Computed values

## CrVO4-type InPO₄
r²SCAN+rVV10 results
bulk elastic modulus: 104 GPa
lab value: bulk modulus = 97 GPa (powder, synchrotron XRD in a diamond anvil cell)

## I4/mcm Hf₂Si(001) grown on Fm3̄m LaTe(100)
r²SCAN+rVV10 results
work per unit area to separate the interface into two free surfaces: 1.86 J/m2
smallest cross-interface atomic separation: 2.94 Å
work function of Hf₂Si minus that of LaTe: 1.62 eV

## B1 CaO, substitutional Co impurity at the Ca site (Co_Ca)
r²SCAN with HSE06 band edges results
charge-state transition level (2+/+) under the CBM: 4.79 eV
charge-state transition level (+/0) referenced to the VBM: 1.72 eV
charge-state transition level (+/0) under the CBM: 3.59 eV
charge-state transition level (0/−) referenced to the VBM: 3.53 eV
charge-state transition level (0/−) under the CBM: 1.78 eV

## Na₂Li₂Ru₇Ga₂Al₆ (space group P4/nmm, No. 129)
r²SCAN+rVV10 results
ΔHf: -0.50 eV atom⁻¹

## CsK₂AuO₂ (space group Pnma, No. 62)
r2SCAN meta-GGA results
energy above the convex hull: 0.0 meV/atom
cohesive energy: 3.08 eV atom⁻¹
ρ: 5.12 g/cm^3
formation energy per atom including spin-orbit coupling: -1.166 eV atom⁻¹

## Fddd TiSi2(001) on F-43m InP(110)
r²SCAN+rVV10 results
smallest cross-interface atomic separation: 2.21 Å
interfacial dipole shift: -1.18 eV

## ordered GaP₀.₇₅Sb₀.₂₅ (space group Amm2, No. 38)
GFN1-xTB (tight binding) results
remark: without LO-TO splitting
highest-frequency Γ mode without LO–TO splitting: 310 cm^-1

## NiS₂O₆F₂ (space group P3̄, No. 147)
HSE06 hybrid DFT results
largest magnitude of the magnetisation integrated over one Ni-centred atomic sphere: 1.76 Bohr magnetons

## ScZrRhSi₂ (space group C2/m, No. 12)
r2SCAN meta-GGA results
width of the photon-energy interval showing hyperbolic behaviour: 0.00 eV
CIELAB chroma: 3
CIELAB lightness: 75
a* (+ red, − green): 2
b*: 3
minimum principal-axis plasma energy ħω_p,min: 2.19 eV

## SrIrTeO₆ (space group P3̄1c, No. 163)
HSE06 hybrid DFT results
computed band gap: 1.77 eV

## KCaCl3 (space group Pm-3m), holes
HSE06 + spin-orbit coupling results
peak thermoelectric power factor per relaxation time at room temperature: 26 ×10¹⁰ W/(m K² s)
peak thermoelectric power factor per relaxation time at 600 K: 47 ×10¹⁰ W/(m K² s)
peak thermoelectric power factor per relaxation time at 900 K: 59 ×10¹⁰ W/(m K² s)

## YRh₄ZnGa₂ (space group P4/mmm, No. 123)
r2SCAN meta-GGA results
dip position in the reflection spectrum: 450 nm
dip reflectance: 45 %

## Cu₂SnCl₆ (space group R3, No. 146), -1.5% biaxial strain in the (0001) plane
r²SCAN+D3(BJ) results
out-of-plane strain ε⊥ for the (0001) orientation: 0.760 %

## Li₃Ni₃IO₈ (space group R3̄m, No. 166)
r²SCAN+U results
absolute value of the nuclear quadrupole coupling constant of nickel: 44.0 MHz
highest pure quadrupole resonance frequency of nickel: 22.0 MHz
Vzz(I): 2.27 ×10²¹ V/m²
iodine electric field gradient (EFG) asymmetry parameter: 0.00
absolute value of the nuclear quadrupole coupling constant of iodine: 37.8 MHz
highest pure quadrupole resonance frequency of iodine: 11.3 MHz

## Sc₄Co₂RhGa (space group R3̄m, No. 166)
r2SCAN meta-GGA results
computed band gap: 0.00 eV

## Mo₀.₂₅W₀.₇₅Se₂/WSSe van der Waals heterostructure
r²SCAN+rVV10 results
binding energy Eb: 17.7 meV/Å^2
d_int: 3.53 Å
dipole-induced potential step at the interface: 0.0284 eV

## Cu₂ZnSiTeS₃ (space group Cm, No. 8), Si vacancy defect (v_Si), in the growth that favours it most
r²SCAN with HSE06 band edges results
remark: further charges may be stable
E_f(q = +2, EF = E_VBM): 2.64 eV
E_f(q = +1, EF = E_VBM): 2.92 eV
E_f(q = 0, EF = E_VBM): 3.49 eV
E_f(q = -3, EF = E_VBM): 6.16 eV
E_f(q = -4, EF = E_VBM): 8.15 eV

## CeYSeS (space group R3m, No. 160)
r2SCAN meta-GGA results
average partial charge on cerium by Bader partitioning: 1.45 e
average partial charge on yttrium by Bader partitioning: 1.76 e
average partial charge on selenium by Bader partitioning: -1.50 e
average partial charge on sulfur by Bader partitioning: -1.71 e

## Pt2TeSe (space group R3m)
r²SCAN+rVV10 results
Pt 5d projected DOS at the Fermi level (states/eV per Pt atom): 0.28
Te 5s projected DOS at the Fermi level (states/eV per Te atom): 0.017
Te 5p projected DOS at the Fermi level (states/eV per Te atom): 0.58
Se 4p projected DOS at the Fermi level (states/eV per Se atom): 0.59

## CrSbO₅ (space group C2/c, No. 15)
r²SCAN+U results
bulk elastic modulus: 68 GPa

## ordered Ba₀.₅Ca₀.₅Ni₂Ge (space group P6̄m2, No. 187)
r2SCAN meta-GGA results
volume: 19.0 Å³ per atom

## Ni3Bi2 (space group P-3m1)
r²SCAN+rVV10 results
Vzz(Bi): 0.21 ×10²¹ V/m²
bismuth electric field gradient (EFG) asymmetry parameter: 0.00
absolute value of the nuclear quadrupole coupling constant of bismuth: 2.13 MHz
highest pure quadrupole resonance frequency of bismuth: 0.356 MHz

## Ba₂MnTe₃ (space group Pnma, No. 62), at 300 K
r²SCAN+rVV10 results
phonon frequency below which 50% of the heat is carried: 33 cm^-1
phonon frequency below which 90% of the heat is carried: 78 cm^-1

## scheelite-type CaMoO₄, +2% biaxial strain in the (001) plane, other dimensions held
GGA-PBEsol results
strain energy: 6.071 meV/atom
mean biaxial stress (tension positive): 3.567 GPa

## Ti₄IrZn (space group P4/mmm, No. 123)
optB88-vdW results
volume: 15.8 Å³ per atom

## Ag₂HgSiS₄ (space group Pmn2₁, No. 31)
HSE06 hybrid DFT results
computed lowest direct bandgap: 1.68 eV

## Na₂LaBiS₄ (space group P2/m, No. 10)
r²SCAN+rVV10 results
hole effective mass at 12° from the c axis: 0.30 m0
hole effective mass mh* at 12° from the (100) normal: 1.2 m0
hole effective mass along the b axis: 1.8 m0

## CaPtGa4 (space group Cmcm)
r2SCAN meta-GGA results
bandwidth of hyperbolic dispersion: 0.00 eV
absorptive part ε2 of the interband dielectric function averaged from 800 to 2500 nm: 47

## Cs2CaMgBi2 (space group P-4m2)
r²SCAN shifted to the HSE06 gap + spin-orbit coupling results
static refractive index n(0): 2.86
clamped-ion dielectric permittivity ε(∞): 8.18
n at 589 nm: 3.58
long-wavelength birefringence: 0.102
optical anisotropy Δn (589 nm): 0.066
threshold energy for direct absorption of 1 per micrometer: 1.07 eV

## kieserite (MgSO₄·H₂O), substitutional Cu impurity at the Mg site (Cu_Mg)
r²SCAN with HSE06 band edges results
zero-phonon transition energy for hole capture by the q = -1 defect: 4.36 eV
dFC (hole capture, initial charge state -1): 1.18 eV
mean phonon energy ħω for hole capture at q = -1: 97 meV
Huang–Rhys factor S (lower bound, hole capture, q = -1): 12.1
classical barrier for nonradiative hole capture in charge state -1: 2.16 eV
luminescence peak if a centre of charge -1 captures a hole radiatively: 3.19 eV

## ordered Sc₂Se₀.₅S₂.₅ (space group C2/m, No. 12), interstitial Sc (Scᵢ), in the growth that favours it most
r²SCAN with HSE06 band edges results
remark: further charges may be stable; Its formation energy is below zero at every Fermi level, so either the crystal takes up this defect in bulk, or a competing phase that would limit it isn't listed
E_f(q = +3, EF = E_VBM): -5.26 eV
E_f(q = +2, EF = E_VBM): -4.43 eV
E_f(q = +1, EF = E_VBM): -3.51 eV
E_f(q = 0, EF = E_VBM): -2.54 eV

## MoSBr (space group F4̄3m, No. 216), electrons as charge carriers
HSE06 + spin-orbit coupling results
Seebeck coefficient α for a doping density of 1e+18/cm³ at 900 K: -686 μV K⁻¹
Seebeck coefficient α for a doping density of 1e+19/cm³ at 900 K: -488 μV K⁻¹
Seebeck coefficient α for a doping density of 1e+20/cm³ at 900 K: -292 μV K⁻¹
Seebeck coefficient α for a doping density of 1e+21/cm³ at 900 K: -110 μV K⁻¹